Computed values

ZrRh6Au2 [Immm] by DFT (r2SCAN) -> atomic volume 15.2 Å³/atom
WO3 [Cmcm, no. 63] by DFT (r2SCAN) -> atomic volume 14.0 Å³/atom; vs expt.: WO3 (P21/c): volume 13.24 Å³/atom (diffraction)
Ag2MnSbS4 [I-42m] by hybrid DFT (HSE06) -> atomic volume 24.5 Å³/atom
Co2PdSn4 [R-3m] by DFT (PBEsol) -> atomic volume 18.5 Å³/atom
KLiWF6 [C2/c] by r²SCAN+U -> atomic volume 15.6 Å³/atom
In2AlGa3As4Sb2 [P1] by DFT (PBEsol) (remark: doubtful: it relaxed to a cell whose proportions differ from the given one's by over 8%) -> atomic volume 26.3 Å³/atom
ZnSb2O6 [C2/m, no. 12], at 15 GPa by DFT (PBEsol) -> atomic volume 10.9 Å³/atom; vs expt.: ZnSb2O6 (P42/mnm) at ambient pressure: volume 11.19 Å³/atom (diffraction)
CaAgBi [P6_3mc, no. 186] by r²SCAN+rVV10 -> atomic volume 26.1 Å³/atom
Pt3Se8 [R-3, no. 148] by DFT (PBEsol) -> atomic volume 19.4 Å³/atom
LiBaLaTeO6 [R3, no. 146] by r²SCAN+rVV10 -> atomic volume 12.9 Å³/atom
Co2VSe3 [P2_1/m, no. 11] by DFT (r2SCAN) -> atomic volume 20.5 Å³/atom
MgHSe [C2/m] by r²SCAN+rVV10 -> atomic volume 21.9 Å³/atom
Sc3Bi2Se [C2/m, no. 12] by BEEF-vdW -> atomic volume 25.5 Å³/atom
Fe13O14 [R-3] by r²SCAN+U -> atomic volume 10.3 Å³/atom
LaEuGe2O7 [C2, no. 5] by DFT (r2SCAN) -> atomic volume 15.2 Å³/atom
FeAl2Cl8 [C2/m, no. 12] by r²SCAN+U+rVV10 -> atomic volume 25.3 Å³/atom
Na3Mn2P3 [Cmcm, no. 63] by DFT (r2SCAN) -> atomic volume 18.3 Å³/atom
FeSnAs [P21/m] by r²SCAN+rVV10 -> atomic volume 18.4 Å³/atom
HfTi2N2 [Immm, no. 71] by DFT (r2SCAN) -> atomic volume 12.3 Å³/atom
Ba2InSbP [P21/m], at 1 GPa by PET-OMat-S (machine-learned potential) -> atomic volume 35.4 Å³/atom
Li2CaMgF6 [R3, no. 146] by SevenNet-l3i5 (machine-learned potential) -> atomic volume 11.6 Å³/atom
C18H12CuN2O2 [P2_1/c, no. 14] by r²SCAN+rVV10 -> atomic volume 9.3 Å³/atom
Pt3In [Cmmm] by PET-OMat-S (machine-learned potential) -> atomic volume 16.7 Å³/atom; vs expt.: Pt3In (Pm-3m): volume 15.86 Å³/atom (diffraction)
PtAgF6 [C2/m, no. 12] by DFT (PBEsol) -> atomic volume 15.0 Å³/atom